Compound  Space group  System  Theory  Remark  Mean atomic volume [A^3/atom]  experimental value
Ti2 W1  I4/mmm  -  DFT (PBEsol)  -  16.1  -
Mg1 S4 V2  Pnnm  -  r2SCAN+rVV10  -  16.8  -
Ag2ZnSiS4  I-4  -  SevenNet-l3i5 (machine-learned potential)  -  21.4  -
Au1 Ca1 Ir1  Imma  -  PET-OMat-S (machine-learned potential)  -  19.6  -
Au2 Ca1 Sc2  P4/mbm  -  r2SCAN meta-GGA  -  22.4  -
Ca2As  Fm-3m  -  r2SCAN+rVV10  -  27.9  -
Ge1 In1 N3 Zn1  Cc  -  r2SCAN meta-GGA  -  12.7  -
As4 Sr3 Zn2  C2/m  -  r2SCAN+rVV10  -  24.6  -
Al3 Nd1 O8 Pb2  Pn-3m  -  r2SCAN meta-GGA  -  15.5  volume 15.38 Å³/atom (diffraction)
NaCl-type LuSe  -  -  r2SCAN meta-GGA  -  22.0  volume 21.67 Å³/atom (diffraction)
Ba2 Pt1 Sn6  P-3m1  -  r2SCAN meta-GGA  -  29.2  -
Cr1 F6 Tl1  R-3  -  SevenNet-0 (machine-learned potential)  -  15.9  -
C1 Rh1 V2  P63/mmc  -  r2SCAN meta-GGA  -  11.4  -
C2HgN2Se2  C2/m  at 0.5 GPa  HSE06+D3  -  21.9  -
HfAuGa  F-43m  +2% biaxial strain in the (001) plane  TM  -  20.0  -
Nb1 Se1  Cmcm  -  MACE-MPA-0 (machine-learned potential)  -  17.6  -
Rh1 Zr5  Cmmm  -  r2SCAN meta-GGA  -  21.3  -
Ag1 Cu1 Se2 Si1 Te2 Zn1  P1  -  PET-OMat-S (machine-learned potential)  -  26.0  -
Cd1 Mn1 Pd1 Ti1  Pmmm  -1.5% (010) biaxial strain  PET-OMat-S (machine-learned potential)  doubtful: it relaxed to a cell whose proportions differ from the given one's by over 8%  15.5  -
CdSnSe2  C2/m  -  PET-OMAD-S (machine-learned potential)  -  24.1  -
Hf2 S1 Sb1  R3m  -  MACE-MPA-0 (machine-learned potential)  -  20.2  -
Be2(BO3)(OH)  Pbca  -  r2SCAN meta-GGA  -  8.2  volume 8.26 Å³/atom (diffraction)
Cr1 K6 P4  P63mc  -  r2SCAN+rVV10  -  29.9  -
Cr1 F6 Li1 Tl2  R-3m  -  r2SCAN meta-GGA  -  14.2  -